Simulation summary

formula  space group  system  theory  remark  result  experimental value
CaIn2P2  P63/mmc  holes  HSE06 + spin-orbit coupling  -  Seebeck coefficient S at room temperature and doping concentration 1e+18 cm⁻³ 359 μV K⁻¹; Seebeck coefficient S at room temperature and doping concentration 1e+19 cm⁻³ 173 μV K⁻¹; Seebeck coefficient S at room temperature and doping concentration 1e+20 cm⁻³ 48 μV K⁻¹  -
Cs<sub>3</sub>Rb<sub>2</sub>NaAs<sub>2</sub>  No. 156  -  r2SCAN+rVV10  -  electron effective mass 0.19 m0  -
BaTeF<sub>6</sub>  No. 11  -  r2SCAN  -  density 5.06 g/cc; energy above the convex hull of competing phases 24 meV atom⁻¹; cohesive energy per atom 4.20 eV/atom  -
K<sub>3</sub>VTe<sub>4</sub>  No. 217  -  r2SCAN  -  r2SCAN gap without SOC 0.73 eV  -
LiPaAsN  No. 129  -  r2SCAN  -  As NQCC (absolute value) 1.74 MHz; highest ν<sub>NQR</sub>(As) 0.870 MHz; electric field gradient V<sub>zz</sub> at N 0.20 ×10²¹ V/m²; nitrogen electric field gradient (EFG) asymmetry parameter 0.00; N NQCC (absolute value) 0.099 MHz; highest ν<sub>NQR</sub>(N) 0.074 MHz  -
Cd<sub>2</sub>Sn<sub>2</sub>Sb<sub>3</sub>As  No. 5  thallium at an interstitial site (Tl<sub>i</sub>)  a hydrogen-like model (on r2SCAN+rVV10's band mass)  a hydrogen-like estimate  donor depth below E<sub>c</sub> 0.00 eV; trap depth of the deepest defect level, relative to the nearest band edge 0.00 eV  -
VP<sub>2</sub>O<sub>6</sub>  No. 15  -  r2SCAN+U  -  electron effective mass 0.54 m0  -
Rb<sub>2</sub>CaF<sub>2</sub>I<sub>2</sub>  No. 139  -  PET-MAD-S 1.6 (machine-learned potential)  -  Voigt–Reuss–Hill shear modulus 13.65 GPa; VRH-averaged elastic modulus E 33.38 GPa; single-crystal elastic constant C11 47.94 GPa; single-crystal elastic constant C12 26.11 GPa; single-crystal elastic constant C13 6.24 GPa; single-crystal elastic constant C33 25.42 GPa  -
CoIrSb6  C2/m  -  r2SCAN  -  energy above the hull (EAH) 7 meV atom⁻¹; cohesive energy per atom 3.66 eV/atom; density 8.37 g/cc; E<sub>form</sub> (SOC) -0.258 eV/atom  -
V<sub>7</sub>Pd  No. 139  -  r2SCAN  -  modulus of elasticity in shear 66.3 GPa; Young modulus 179 GPa; ν 0.35; density 7.20 g/cc; incompressibility K 203 GPa; universal elastic anisotropy index 0.41  -
Li<sub>3</sub>SmDy<sub>2</sub>S<sub>6</sub>  No. 12  -  r2SCAN  -  m<sub>e</sub>*[010] 0.44 m0; conduction-band effective mass along a 0.44 m0; electron effective mass perpendicular to the ab plane 0.54 m0  -
ScZr<sub>2</sub>Au<sub>3</sub>  No. 65  -  r2SCAN  -  elastic constant C<sub>44</sub> 31.1 GPa; elastic constant C<sub>55</sub> 31.5 GPa; elastic constant C<sub>66</sub> 22.9 GPa  -
serrabrancaite (MnPO<sub>4</sub>·H<sub>2</sub>O)  -  -  r2SCAN+U  -  cell volume per atom 10 Å3/atom  volume 9.05 Å³/atom (4 K, diffraction)
SrCaRhZn  No. 160  -  r2SCAN+rVV10  -  CIELAB lightness 76; a* 1; CIELAB b* 2; C*<sub>ab</sub> 2  -
CuNiCr<sub>2</sub>O<sub>8</sub>  No. 12  -  r2SCAN+U  -  density 4.20 g/cc  -
Hf<sub>6</sub>Ni<sub>2</sub>N  No. 12  -  r2SCAN  -  real part of the dielectric function at 633 nm -1.6; imaginary dielectric function ε<sub>2</sub>(633 nm) 19  -
CsNaMoS<sub>4</sub>  No. 11  -  r2SCAN+rVV10  -  electron effective mass for density of states calculations 1.8 m0; N<sub>C</sub> (300 K) 5.8e+19 per cm³; gap to the next-higher conduction band 0.28 eV; hole effective mass m<sub>h</sub>* 1.6 m0; DOS effective mass m*<sub>DOS</sub> (holes) 3.2 m0; valence band effective density of states N<sub>v</sub> at room temperature 1.4e+20 per cm³  -
copper aluminate spinel  -  uniaxial strain ε = -1% along [001]  MVS  -  electronic density of states near the Fermi level (within about 0.4 eV) 0.412 states/eV per atom; spin polarisation near the Fermi level -99.58 %; maximum local spin moment 0.672 Bohr magnetons  -
BaAuInS3  Cmcm  -  r2SCAN+rVV10  -  density 6.04 g/cc; energy above the convex hull of competing phases 149 meV atom⁻¹; cohesive energy per atom 4.06 eV/atom  -
Ta3W2Fe  P4/mmm  -  r2SCAN + spin-orbit coupling  -  magnetocrystalline anisotropy constant 2.81 MJ/m³; magnetic anisotropy energy (MAE) 1.7 meV per magnetic atom  -
Y3Sc2Ru2  C2/m  -  r2SCAN  metallic, and in good metals electrons carry most of the heat  K/μ 2.68; longitudinal sound velocity 4.10 km s⁻¹; speed of sound (transverse waves) 2.05 km s⁻¹; v<sub>m</sub> 2.30 km s⁻¹; θ<sub>D</sub> 237 K; lower limit of lattice thermal conductivity 0.55 W/mK  -
Sc<sub>2</sub>Cu<sub>3</sub>Au  No. 99  -  r2SCAN  -  DOS at the Fermi level 0.34 per eV per atom  -
Ba<sub>2</sub>LaAg<sub>2</sub>TaO<sub>8</sub>  No. 123  -  HSE06  -  calculated fundamental gap including spin–orbit effects 0.00 eV  -
CaSnF<sub>6</sub>  No. 225  -  PBEsol  without LO-TO splitting  maximum zone-center phonon frequency (no LO-TO splitting) 612 1/cm  -